[r²SCAN] tetragonal BaCuIn2Sn (I4mm): plasma frequency ωp = 4.5 eV, RMS Fermi speed = 0.75 ×10⁶ m/s, total DOS at the Fermi level (both spins) = 0.36 per eV per atom, λ = 0.39, transport e-ph coupling strength (λtr) = 0.38, phonon energy at which the cumulative transport electron-phonon coupling reaches half its total = 10 meV
[r²SCAN] Li2Cu2TeO6 (C2/m): electron effective mass along b = 10 m_e, conduction-band effective mass at 2° from the a axis = 21 m_e
[r²SCAN] orthorhombic Mn5Ge2 (Ibam): average phonon frequency of the Mn atoms = 166 cm^-1, average phonon frequency of the Ge atoms = 170 cm^-1
[r²SCAN+rVV10] triclinic C11H13CuN5O4 (P-1): copper electric field gradient (Vzz) = -17.2 ×10²¹ V/m², electric field gradient asymmetry η at the copper nucleus = 0.02, size of the Cu NMR quadrupolar coupling CQ = 91.7 MHz, highest zero-field quadrupole resonance frequency of the Cu nuclei = 45.8 MHz
[r²SCAN] YMg2Cu4 (I4/mmm): modulus of rigidity (G) = 27.1 GPa, tensile modulus = 73.4 GPa, ν = 0.35, ρ_calc = 5.70 g cm⁻³, bulk modulus = 81.9 GPa, elastic anisotropy (universal index) = 1.4
[r²SCAN] GaHf5S8 (C2/m): Fermi-level density of states = 0.52 per eV per atom
[r²SCAN+rVV10 shifted to the HSE06 gap] K4SnTe2Se2 (Pnma): long-wavelength refractive index = 2.14, ion-clamped dielectric constant = 4.60, n(589 nm) = 2.34, long-wavelength birefringence = 0.070, 589 nm birefringence = 0.164, absorption threshold for vertical transitions at α = 1 μm⁻¹ = 2.48 eV
[GGA-PBEsol] YBiSbInO6 (R3), at 2 GPa: εs = 25.1
[r²SCAN] Gd/Si(110) stack: interfacial energy σ = -2.38 J/m²
[r²SCAN+rVV10] WSi2(110)/LaNbO4(010), lattice match 2: shortest interatomic distance across the interface = 1.76 Å, interface dipole potential = 1.00 eV
[r²SCAN+rVV10] orthorhombic ordered Mg0.5Zn0.5Se (Pmc2_1): formation energy relative to the convex hull = 27 meV/atom, cohesive energy = 3.35 eV per atom, ρ_calc = 4.24 g cm⁻³
[r²SCAN] tetragonal Ca4AuIn3 (P4/mmm): ε″ (interband, 3 eV) = 7.2, ε″ (interband, 5 eV) = 4.0
[r²SCAN] orthorhombic Er2YbS4 (Pnma): Fermi-level density of states = 0.35 per eV per atom
[r²SCAN shifted to the HSE06 gap] triclinic Rb4SiO4 (P-1): absorption threshold for vertical transitions at α = 1 μm⁻¹ = 5.21 eV, computed offset of the absorption onset above the band gap = 1.03 eV, absorption threshold for vertical transitions at α = 10 μm⁻¹ = 5.63 eV, α_direct at λ = 589 nm = 0.00 per μm, ideal solar conversion efficiency of a 0.5 micron thick PV cell without phonon-assisted absorption = 0.0 %
[r²SCAN+rVV10 shifted to the HSE06 gap] monoclinic YInGeS4 (P2_1): computed offset of the absorption onset above the band gap = 0.35 eV, absorption threshold for vertical transitions at α = 10 μm⁻¹ = 3.10 eV, α_direct at λ = 589 nm = 0.00 per μm, ideal solar conversion efficiency of a 0.5 micron thick PV cell without phonon-assisted absorption = 12.1 %
[r²SCAN+D3(BJ)] Te2O3F2 (P-1), -1% biaxial strain in the (001) plane: a = 5.058 Å, b lattice parameter = 6.179 Å, c = 6.871 Å, ρ_calc = 5.718 g cm⁻³, mean nearest-neighbour distance = 1.919 Å, minimum distance from O to its nearest neighbors = 1.889 Å [observed: Te2O3F2 (P-1): a = 5.153, b = 6.257, c = 6.888 Å (single crystal, single-crystal X-ray diffraction, on the paper's own axes)]
[r²SCAN+rVV10] Cs3Ca2I2Cl5 (I4/mmm): size of the I NMR quadrupolar coupling CQ = 118 MHz, highest zero-field quadrupole resonance frequency of the I nuclei = 35.3 MHz
[r²SCAN] tetragonal MoCr2Ge (P4_2/mmc): molybdenum 4d occupation number per atom = 5.4, EF-referenced center of mass of the occupied Mo 4d partial DOS = -2.88 eV, chromium 3d occupation number per atom = 5.1, EF-referenced center of mass of the occupied Cr 3d partial DOS = -2.31 eV, germanium 4s occupation number per atom = 1.3, EF-referenced center of mass of the occupied Ge 4s partial DOS = -10.13 eV
[r²SCAN and r²SCAN+rVV10] tetragonal KBa4Sb3O (I4/mcm): εs = 14.7
[HSE06] tetragonal Y3Ag (P4/mmm): volume per atom = 29.3 Å^3/atom
[r²SCAN] orthorhombic CaPdZn (Pnma): ρph(300 K) along the best-conducting direction (r2SCAN, SOC-corrected where applicable) = 8.42 micro-ohm cm
[r²SCAN with HSE06 band edges] monoclinic RbZn(HSeO3)2Cl (P2/c), Cl vacancy (V_Cl): ZPL position for hole capture by a center of charge 0 = 4.18 eV, reorganization energy for hole capture by the q = 0 defect = 1.92 eV, mean phonon energy ħω for hole capture at q = 0 = 49 meV, classical hole capture barrier from the configuration coordinate diagram (initial charge 0) = 0.67 eV, PL peak position for radiative hole capture by the 0 charge state = 2.27 eV, emission linewidth at 300 K for hole capture by the 0 charge state = 0.84 eV
[r²SCAN] monoclinic Er3Cu4Sn4 (C2/m): modulus of rigidity (G) = 52.9 GPa, tensile modulus = 133 GPa, ν = 0.26, ρ_calc = 9.25 g cm⁻³, bulk modulus = 92.8 GPa, elastic anisotropy (universal index) = 0.17
[r²SCAN] orthorhombic PbZn2(BO3)2 (Pccn): K/G = 2.30, vl = 3.98 km/s, transverse elastic wave velocity vt = 2.09 km/s, average speed of sound = 2.33 km/s, θ_Debye = 292 K, minimal lattice thermal conductivity (k_min) = 0.80 W/m·K
[r²SCAN + SOC] HfNI (R-3m), electrons (remark: The undoped crystal's own electrons and holes change the coefficient by 10 μV/K or more up to 10¹⁹ per cm³ at 900 K, and the second set's often at heavier doping and lower temperature too. Those values hang on the gap, and on giving electrons and holes the same relaxation time. r2SCAN usually makes a gap too narrow. HSE06 gives these bands a gap of 1.32 eV): S (900 K, doping 1e+18 cm⁻³) = -244 uV/K, S (900 K, doping 1e+19 cm⁻³) = -475 uV/K, S (900 K, doping 1e+20 cm⁻³) = -289 uV/K, S (900 K, doping 1e+21 cm⁻³) = -97 uV/K
[r²SCAN+rVV10] I4mm Pb2ZrTiO6(110) [perovskite (100)] on I-42d AgAlS2(101): work of separation = 1.37 J/m², shortest interatomic distance across the interface = 1.74 Å, interface dipole potential = -2.10 eV
[GGA-PBEsol] ZnO (P3m1), -2.4% uniaxial strain along [11-20]: conduction-band effective mass = 0.12 m_e [observed: unstrained ZnO (P63mc): electron mass 0.3 m_e]
[r²SCAN with HSE06 band edges] RhO2/GaP(110) stack (remark: this method failed its lab check): ΦBn = 1.13 eV, ΦBp = 1.10 eV
[r²SCAN+rVV10 with HSE06 band edges] Fm-3m Mg2Si(111) on Pm-3m ScF3(110): band offset VBM(Mg2Si) − VBM(ScF3) = 6.51 eV, band offset CBM(Mg2Si) − CBM(ScF3) = -1.75 eV
[r²SCAN] rhombohedral Ti3TaN4 (R-3m): compression modulus = 308 GPa
[r²SCAN] Sc2InSn (P4/mmm): volume per atom = 22.4 Å^3/atom
[r²SCAN] orthorhombic Ta7Ni18Pd3 (Pmmn): E_f = -0.34 eV per atom